Computed values

PBEsol+D3(BJ) gives substitutional S on the Cl site (S_Cl) (site 1 of 3) in cesium aluminum chloride (CsAlCl4) [Pnma] (1 out of 32) a total magnetic moment per cell of 1 Bohr magnetons and a highest spin moment of any atom of 0.788 Bohr magnetons.
r²SCAN predicts that Sc4IrPt5 [C2/m] has a width of the hyperbolic frequency range of 0.00 eV and a ⟨ε_2^inter⟩ (800–2500 nm) of 44.
r2SCAN+rVV10 gives Pmmn Cu3Sn(001) on top of Cm AlGa3N4(010) [wurtzite (11-20)] a minimum interfacial distance of 2.06 angstrom and a potential step due to the interface dipole of 0.18 eV.
r2SCAN+rVV10 predicts that Ba2CdBi2 [Ibam] has a barium 5p occupation number per atom of 6.0, a DOS-weighted average of E − E_VBM over occupied Ba 5p states of -13.95 eV, a cadmium 4d occupation number per atom of 10, a DOS-weighted average of E − E_VBM over occupied Cd 4d states of -9.11 eV, a bismuth 6s occupation number per atom of 1.9 and a DOS-weighted average of E − E_VBM over occupied Bi 6s states of -10.30 eV.
r²SCAN predicts that Mg2MoGa3 [Cmcm] has an elastic constant C44 of 56.2 GPa, an elastic constant C55 of 32.7 GPa and an elastic constant C66 of 83.5 GPa.
r²SCAN gives KPO2NH [R-3] a potassium phonon band centre of 125 1/cm, a phosphorus phonon band centre of 609 1/cm, an oxygen phonon band centre of 479 1/cm, a nitrogen phonon band centre of 672 1/cm and a hydrogen phonon band centre of 1711 1/cm.
r²SCAN predicts that MgRh3Sn2 [Cmmm] has an imaginary part of the interband dielectric function at 3 eV of 11 and an imaginary part of the interband dielectric function at 5 eV of 8.9.
SOGGA predicts that KTlPb2Br6 [R3] has a K_0 of 20 GPa.
r2SCAN+rVV10 gives Ge26As30Te44 glass (at.%) (remark: a learned potential made the glass) a mean Z*_As of 0.17 e, a mean Z*_Ge of 1.95 e and a mean Z*_Te of -1.25 e.
r2SCAN+rVV10 shifted to the HSE06 gap predicts that Ca2PbSe3 [Immm] has a real part of the refractive index for E ∥ a at 589 nm of 2.83, a refractive index n_b at 589 nm of 3.55 and a n (E ∥ c, λ = 589 nm) of 2.86.
r2SCAN+rVV10 with HSE06 band edges predicts that Fm-3m Au(111) deposited on Ama2 Sr2GeSe4(010), lattice match 3 (remark: this method failed a lab check: a barrier's change between two metals on one substrate) has an electron Schottky barrier of 1.51 eV and a hole Schottky barrier of 1.12 eV.
r²SCAN gives BaRh4B [P6/mmm] a mean Bader atomic volume of barium of 21.6 Å3, a mean Bader atomic volume of rhodium of 17.3 Å3 and a mean Bader atomic volume of boron of 7.1 Å3.
SG4 predicts that TaMo3Se7Te [P3m1] has a DOS within ~0.4 eV of E_F of 0.241 states/eV per atom.
HSE gives a H interstitial defect (H_i) in CsErZnSe3 [Cmcm] (remark: 4f levels left out) a (-/+) transition level above the valence band of 1.79 eV and a (-/+) transition level below the conduction band of 1.26 eV.
r²SCAN gives Hf6SnC [R-3] a ρ × λ (worst axis) of 27.7 ×10⁻¹⁶ Ω m².
HSE06 + spin-orbit coupling gives mobile electrons in ordered Sr0.75Ca0.25TiO3 [C2] a maximum power factor per unit relaxation time (PF/τ) at room temperature of 27 ×10¹⁰ W/(m K² s), a maximum power factor per unit relaxation time (PF/τ) at 600 K of 66 ×10¹⁰ W/(m K² s) and a maximum power factor per unit relaxation time (PF/τ) at 900 K of 95 ×10¹⁰ W/(m K² s).
PBEsol+DMFT gives RbMoTeO6 [P-31m] a largest lasting magnetic moment of any d shell in the paramagnetic regime of 0.458 Bohr magnetons, a largest instantaneous d-shell moment m_inst of 1.613 Bohr magnetons and a quasiparticle mass renormalization of 1.519.
r²SCAN predicts that Sr2Ni5Cu12 [R-3m] has a plasma frequency of 3.60 eV, a Fermi-surface rms average of v_F of 3.99 ×10⁵ m/s, a ρλ of 16.4 ×10⁻¹⁶ Ω m², an ω_p,min of 3.35 eV, a largest principal plasma frequency of 4.06 eV and a ρ × λ (best axis) of 13.5 ×10⁻¹⁶ Ω m².
r²SCAN gives La2Zn4Al3Sn [P-4m2] a CIE L* of 81, a CIE 1976 a* coordinate of 2, a CIE 1976 b* coordinate of 0.00 and a CIELAB chroma C* of 2.
r²SCAN predicts that CaBi2O4 [C2/c] has a distance to the convex hull of 0.0 meV atom⁻¹, a crystal binding energy relative to isolated atoms of 4.45 eV atom⁻¹, a D_calc of 7.01 g/cc and a ΔE_f with SOC of -1.765 eV atom⁻¹.
r2SCAN + spin-orbit coupling predicts that mobile electrons in LuRh3C [Pm-3m] (remark: The undoped crystal's own electrons and holes change the coefficient by 10 μV/K or more up to 10²¹ per cm³ at 300 K, up to 10²¹ at 600 K and up to 10²¹ at 900 K, and the second set's often at heavier doping and lower temperature too. Those values, of which some even have their sign reversed, hang on the overlap, and on giving electrons and holes the same relaxation time. r2SCAN can close a real gap. HSE06 gives these bands no gap) has a maximum power factor per unit relaxation time (PF/τ) at room temperature of 1.9 ×10¹⁰ W/(m K² s), a maximum power factor per unit relaxation time (PF/τ) at 600 K of 6.2 ×10¹⁰ W/(m K² s) and a maximum power factor per unit relaxation time (PF/τ) at 900 K of 8.0 ×10¹⁰ W/(m K² s).
r2SCAN+rVV10 with HSE06 band edges gives the Ti3C2Cl2/single-layer MoSe2 contact (remark: this method failed a lab check: a barrier's change between two contacts, against spectra) an electron Schottky barrier of 0.810 eV and a hole Schottky barrier of 0.996 eV.
r2SCAN+rVV10 predicts that P4/nmm HfSiS(001) on top of Fm-3m HfO2(110) (remark: this method failed a lab check: work of separation) has a work of separation of 0.875 J/m2.
r²SCAN predicts that Mn4PdS8 [C2/m] has a ρ × λ (worst axis) of 94.2 ×10⁻¹⁶ Ω m².
r2SCAN + spin-orbit coupling gives mobile electrons in BaAl2(P2O7)2 [P-1] a maximum power factor per unit relaxation time (PF/τ) at room temperature of 3.2 ×10¹⁰ W/(m K² s), a maximum power factor per unit relaxation time (PF/τ) at 600 K of 8.0 ×10¹⁰ W/(m K² s) and a maximum power factor per unit relaxation time (PF/τ) at 900 K of 12 ×10¹⁰ W/(m K² s).
r2SCAN+rVV10 predicts that fergusonite lutetium tantalate [C2/c] ([001] axis strained uniaxially by -1%) has an average volume per atom of 12 Å³ per atom. Measurements on unstrained LuTaO4 (P2/c) find a volume of 11.92 Å³/atom (diffraction).
r2SCAN + spin-orbit coupling predicts that MgHf3Fe8 [R3m] has a spin magnetization of 1.01 T.
r²SCAN gives AgZn3Ga [Cmcm] (remark: metallic, and in good metals electrons carry most of the heat) a bulk-to-shear modulus ratio of 2.21, a longitudinal acoustic velocity of 4.15 km/s, a shear sound velocity of 2.20 km/s, a Debye sound velocity v_D of 2.46 km/s, a Debye temperature θ_D of 293 K and an amorphous limit of the lattice thermal conductivity of 0.76 W/(m·K).
r2SCAN with HSE06 band edges predicts that an Y vacancy (V_Y) in barium yttrium oxide (BaY2O4) [Pnma] (crystallographic site 4c, frac. coords. [0.07, 0.25, 0.39]) (remark: further charges may be stable) has a (3-/2-) triple acceptor level above the valence band of 1.83 eV and a (3-/2-) triple acceptor level below the conduction band of 3.01 eV.
r²SCAN predicts that Fe3B4 [Immm] has a ρ × λ (worst axis) of 60.2 ×10⁻¹⁶ Ω m².
r2SCAN+rVV10 predicts that CsSrDyBr6 [P-31c] has a CBM effective mass of 7.70 m0.
r²SCAN gives CaRhGa6 [P4/mmm] an imaginary part of the interband dielectric function at 0.5 eV of 62, an imaginary part of the interband dielectric function at 0.75 eV of 53, an imaginary part of the interband dielectric function at 1 eV of 34, an imaginary part of the interband dielectric function at 1.25 eV of 26, an imaginary part of the interband dielectric function at 1.5 eV of 19 and an imaginary part of the interband dielectric function at 2 eV of 21.